formula	symmetry	expt.	method	result
BiBr3	P21/c, monoclinic	-	r2SCAN+D4	holes' least distance to the next band, among the states near their edge 0.00 eV; hole mass in the lightest direction 2.45 mₑ; hole mass in the heaviest direction 12.11 mₑ; holes' distance to the next band at their edge 0.10 eV; mean hole mass within the layers 3.39 mₑ
IrTe6Br3	R-3c, rhombohedral	-	r2SCAN+D4	holes' least distance to the next band, among the states near their edge 0.00 eV; hole mass in the lightest direction 1.03 mₑ; hole mass in the heaviest direction 1.19 mₑ; holes' distance to the next band at their edge 0.00 eV; distance from the electrons' edge to the other spin's 0.00 eV; mean mass of the heavier carrier 1.08 mₑ
ZrNbS6	Pm, monoclinic	-	r2SCAN+D4	holes' least distance to the next band, among the states near their edge 0.99 eV; hole mass in the lightest direction 4.30 mₑ; hole mass in the heaviest direction 30.32 mₑ; holes' distance to the next band at their edge 1.42 eV; ratio of the heaviest to the lightest electron mass within the layers 9.7; electron mass in the lightest direction within the layers 0.33 mₑ
Hg2AsI	Pmma, orthorhombic	-	r2SCAN+D4	holes' least distance to the next band, among the states near their edge 0.00 eV; hole mass in the lightest direction 0.23 mₑ; hole mass in the heaviest direction 15.97 mₑ; holes' distance to the next band at their edge 0.04 eV; mean mass of the heavier carrier 0.59 mₑ; contrast between the electrons' and the holes' directions 3.0
NbTe4I	C2/m	-	r2SCAN+D4	holes' least distance to the next band, among the states near their edge 0.19 eV; hole mass in the lightest direction 0.41 mₑ; hole mass in the heaviest direction 1.76 mₑ; holes' distance to the next band at their edge 0.30 eV; ratio of the heaviest to the lightest electron mass within the layers 7.3; electron mass in the lightest direction within the layers 0.38 mₑ
3R-WS2	R3m, rhombohedral	WS2 (single layer, P63/mmc): hole mass 0.4 m_e (monolayer, film, 110 K, ARPES)	r2SCAN+D4	holes' least distance to the next band, among the states near their edge 2.29 eV; hole mass in the lightest direction 0.66 mₑ; hole mass in the heaviest direction 0.74 mₑ; holes' distance to the next band at their edge 2.43 eV; mean electron mass within the layers 0.56 mₑ
CuHgSCl	Pmc21, orthorhombic	-	r2SCAN+D4	holes' least distance to the next band, among the states near their edge 0.00 eV; hole mass in the lightest direction 0.44 mₑ; hole mass in the heaviest direction 42.11 mₑ; holes' distance to the next band at their edge 0.03 eV; ratio of the heaviest to the lightest hole mass within the layers 11.4; hole mass in the lightest direction within the layers 0.44 mₑ